Experimentally, Ca2Ge (P63mc) has a volume of 31.39 Å³/atom (diffraction). According to r2SCAN, Ca2Ge [Fm-3m] has a volume of 30.7 Å³ per atom.

At the r2SCAN level, Sc2ZrNbO [P4/mmm] shows a volume of 17.5 Å³ per atom.